The ionization potential of the Cf atom is 606 kJ/mol.

The ionization potential of the Es atom is 614 kJ/mol.

The ionization potential of No is 639 kJ/mol.

Lr's ionization potential is 479 kJ/mol.